Simulation summary

## Zr3O4TeS in I4mm
HSE06 results
calculated direct band gap: 1.86 eV

## CsLaF4 in P4/mmm
HSE06 results
calculated direct band gap: 8.15 eV

## Na5InO4 in Pmmn
HSE06 results
calculated direct band gap: 3.31 eV

## tetragonal LiYO2 in I41/amd
HSE06 results
calculated direct band gap: 5.95 eV

## CsKFe4O7 in P63mc
HSE06 results
calculated direct band gap: 3.70 eV
D_calc: 4.15 g/cm3

## K2Pb2O3 in I213
HSE06 results
calculated direct band gap: 2.50 eV
D_calc: 5.80 g/cm3
energy relative to competing phases: -54 meV atom⁻¹
observed: density = 5.98 g/cm³ (cubic)

## ordered In0.5Ga0.5Se in R3m
HSE06 results
calculated direct band gap: 1.40 eV

## magnesium fluorozirconate in R-3
r2SCAN0 results
calculated direct band gap: 10.58 eV
D_calc: 3.06 g/cm3
energy relative to competing phases: -3 meV atom⁻¹

## BiAu3S3 in R3c
HSE06 results
calculated direct band gap: 2.04 eV

## NaMgAs in P4/nmm
r2SCAN+rVV10 results
calculated direct band gap: 1.71 eV

## La3LuO4Cl4 in I4mm
HSE06 results
calculated direct band gap: 5.88 eV
D_calc: 5.83 g/cm3

## SrIBr in P-62m
HSE06 results
calculated direct band gap: 4.60 eV
observed: SrIBr (Pnma): optical gap = 5.7 eV (78 K)

## KBaCl3 in P3m1
HSE06 results
calculated direct band gap: 6.66 eV
D_calc: 2.95 g/cm3
energy relative to competing phases: 56 meV atom⁻¹

## Na2SO4·H2O in P21
HSE06 results
calculated direct band gap: 6.46 eV

## BaSiN2 in C2/c
HSE06 results
calculated direct band gap: 3.67 eV
D_calc: 4.95 g/cm3
energy relative to competing phases: 139 meV atom⁻¹
observed: BaSiN2 (Cmce): optical gap = 4.1 eV (roughly, at an unstated temperature)

## BiClF2 in R3m
r2SCAN+rVV10 results
calculated direct band gap: 5.01 eV